According to HSE06, on the structure from r²SCAN+rVV10, Li9Br7Cl2 in Fm-3m has an electronic contribution to the relative permittivity at the HSE06 level of 3.18. According to r2SCAN, monoclinic ScOF in P21/c has a maximum directional lattice thermal conductivity at room temperature from the Boltzmann transport equation with r2SCAN of 9.39 W m-1 K-1, a phonon mean free path at which the normalized cumulative κ_L reaches 0.5 (BTE with r2SCAN, T = 300 K) of 10.3 nm and a r2SCAN-BTE orientationally averaged lattice thermal conductivity at room temperature in the isotopically pure limit of 8.01 W m-1 K-1. At the PET-OMAD-S (machine-learned potential) level, α-cristobalite O₂Si shows a lowest ω_opt(Γ) (< 0 if imaginary) of 38.68 cm-1. According to r²SCAN, SnS, doped with 10^18.8 cm⁻³ Na, grown at 300 °C with anion share 0.7 has a log₁₀(p/cm⁻³) of 19.22, an acceptor energy level of 0.00141 eV, a log10 of the solubility limit in cm⁻³ of 20.11 and a supersaturation in energy terms of -0.297 eV. According to r²SCAN+rVV10, EuFS₂Sb in P4/nmm, No. 129 has a volume per atom of 20.8 Å³ per atom. At the PBEsol level, LaTh2 in I4/mmm shows a ρ_el-ph (T = 300 K, lowest-resistivity direction) of 30.10 μΩ cm, a ratio of the largest to the smallest principal resistivity of 1.07, an electron-phonon resistivity at 77 K in the Ziman approximation of 6.95 μΩ cm, a phonon-limited (1/ρ)(dρ/dT) at room temperature of 0.339 % per K, a Drude relaxation time at room temperature of 4.0 fs and a ħω_p (PBEsol) of 6.28 eV. At the HSE06 level, Ga₂MoO₆Pt in Cmmm, No. 65 shows a net magnetization of 0.00 μB/atom. At the PBEsol level, Ag₂SnY in Fm3̄m, No. 225 (cell parameters taken from YPd₂Sn) shows an average nearest-neighbour interatomic distance of 2.899 Å and a ⟨d⟩ from the Ag site to its 8 NNs of 2.899 Å. According to LDA, AlBP₂ in P3m1, No. 156 ((112̄0) in-plane biaxial strain of -0.5%) has a calculated lowest direct band-gap energy E_dir of 1.203 eV. As measured, CsPbBr3 (Pnma) has a volume of 39.83 Å³/atom (diffraction). According to r²SCAN+rVV10, orthorhombic CsPbBr3 in Pnma has a volume per atom of 39.1 Å³ per atom. At the Boltzmann equation in r²SCAN+rVV10 level, InK₂P₂Rb in Ibam, No. 72 (temperature: 300) shows an average lattice thermal conductivity at room temperature from the Boltzmann transport equation with r2SCAN of 0.80 W m-1 K-1. According to a test of r²SCAN's magnetic order (no splitting calculated), Sr3Co2O5Cl2 in I4/mmm has a mean altermagnetic spin-splitting energy calculated with the HSE06 hybrid functional of 0.000 eV.